Simulation summary

Crystal  Space group  Case  Functional  Remark  Result  experiment
TeBr₃  Cm  external pressure of 1 GPa  HSE06+D3  -  theoretical bandgap energy 2.90 eV  -
IrH2Cl6  C2/c  -  r2SCAN+rVV10  -  energy above hull (E_hull) 21 meV atom⁻¹; cohesion energy 2.86 eV per atom; theoretical density 3.51 g/cm3; energy of formation including the spin-orbit interaction -0.637 eV per atom; atomization energy per atom with SOC 2.77 eV per atom  -
Y4Bi2SbSe  P2/m  -  r2SCAN+rVV10  -  EFG tensor eigenvalue Vzz for Sb 2.42 ×10²¹ V/m²; EFG asymmetry parameter η at the Sb site 0.76; Sb quadrupolar coupling constant CQ (absolute value) 31.8 MHz; position of the highest-frequency peak in the antimony NQR spectrum 8.74 MHz; EFG tensor eigenvalue Vzz for Se 2.36 ×10²¹ V/m²; EFG asymmetry parameter η at the Se site 0.34  -
BaHgCdSb2  Pnma  temperature: 600, bands: hse06, carriers: electrons, doping: 19  strained cells' levels (r2SCAN, without spin-orbit coupling)  -  deformation potential constant E1 for electrons 3.2 eV  -
brannerite-type ZnV₂O₆  C2/m  -  DFT-r2SCAN  -  total magnetic moment per atom 0.00 μB per atom  -
MgZn₃STe₃  Amm2  -  DFT-PBEsol  -  formation enthalpy -0.51 eV per atom  -
Cu₂B₂SeS₃  C2  S on the B site (S_B)  DFT-HSE06  -  transition level ε(3−/2−) measured from the VBM 2.04 eV; transition level ε(3−/2−) measured down from the CBM 0.53 eV  -
Ca4RhAg  P4/mmm  -  DFT-r2SCAN  -  DOS at the Fermi level 0.37 per eV per atom  -
NaAlB₁₄  Imma  -  DFT-r2SCAN  -  minimum B–B interatomic distance 1.75 Å; nearest-neighbour Al–B distance 2.08 Å; nearest-neighbour Na–B distance 2.51 Å  -
BaSc2P2  I4/mmm  -  r2SCAN+rVV10  -  small-sphere absorption in water over the 400–700 nm range 11 μm²/μm³; small-sphere absorption in water over the 700–1350 nm range 9.3 μm²/μm³  -
KCeSiS₄  P2₁/m  -  r2SCAN+rVV10  -  average volume per atom 24.9 Å3/atom  volume = 25.07 Å³/atom (diffraction)
Sr₃Au₂Al₄  C2/m  -  DFT-r2SCAN  -  average Bader volume per Sr atom 21.1 Å³; average Bader volume per Au atom 40.7 Å³; average Bader volume per Al atom 22.6 Å³  -
Ba₈AuO₂  C2/m  -  r2SCAN+rVV10  -  single-crystal elastic constant C11 15.5 GPa; single-crystal elastic constant C12 10.8 GPa; single-crystal elastic constant C13 6.7 GPa; single-crystal elastic constant C22 14.6 GPa; single-crystal elastic constant C23 5.3 GPa; single-crystal elastic constant C33 15.6 GPa  -
LaFeF₆  C2/m  -  r2SCAN+U  -  total magnetic moment per atom 0.00 μB per atom  -
Ho₃ONSe₂  C2/m  Mn interstitial (Mnᵢ)  the study of a defect in HSE06 (in r2SCAN's lattice)  4f levels left out  donor level below the CBM (HSE06) 0.30 eV; HSE06 defect acceptor level above the VBM 2.95 eV; HSE06 depth of the defect's deepest level from the nearer band edge 0.79 eV  -
cubic NbN(100)/tetragonal MoSi₂(001)  -  -  r2SCAN+rVV10  -  ideal work of separation (W_sep) 3.39 J m⁻²; shortest film–substrate distance 1.79 Å; contact potential Vc -1.37 eV  -
Co2P2O7  P21/c  -  r2SCAN+U  -  average volume per atom 10.8 Å3/atom  volume = 10.95 Å³/atom (diffraction)
MgRh6Ge3P  P-6m2  -  DFT-r2SCAN  -  EFG tensor eigenvalue Vzz for Mg -0.40 ×10²¹ V/m²; EFG asymmetry parameter η at the Mg site 0.00; Mg quadrupolar coupling constant CQ (absolute value) 1.92 MHz; position of the highest-frequency peak in the magnesium NQR spectrum 0.577 MHz; EFG tensor eigenvalue Vzz for Ge 9.31 ×10²¹ V/m²; EFG asymmetry parameter η at the Ge site 0.73  -
MgHg₂ZnTe₄  Pmm2  -3% strain along the [001] axis, no transverse cell relaxation  DFT-r2SCAN  -  hole effective mass mh* harmonically averaged over directions 0.172 mₑ; strain energy per atom 5.149 meV atom⁻¹; uniaxial stress σ (positive in tension) -1.635 GPa  -
Ti₂NbCu₃  Amm2  -  PET-OMat-S (machine-learned potential)  -  average volume per atom 14.9 Å3/atom  -
TaW(311) slab  Fd3̄m  5.8 Å thick film  DFT-PBEsol  -  DOS within ~0.2 eV of EF 1.231 states/eV per atom  -
Ca₂CrO₃(PO₄)  Cm  -  r2SCAN+U and HSE06  -  single-crystal elastic constant C44 43.7 GPa; single-crystal elastic constant C55 51.2 GPa; single-crystal elastic constant C66 28.9 GPa; single-crystal elastic constant C15 -7.2 GPa; single-crystal elastic constant C25 23.9 GPa; single-crystal elastic constant C35 3.9 GPa  -
BaSrAsH  P63mc  -  r2SCAN+rVV10 shifted to the HSE06 gap  -  RI (long-wavelength limit) 2.42; high-frequency dielectric constant ε∞ 5.86; RI at 589 nm 2.73; long-wavelength refractive-index anisotropy 0.044; Δn at 589 nm 0.089; energy at which direct absorption first reaches 1 per micrometre 2.65 eV  -
BaIr2GaSn  P4/nmm  neutral Ga vacancy, 30-atom cell, from the pure elements  DFT-HSE06  doubtful: it includes the strain energy of another functional's geometry  ΔEf 2.49 eV  -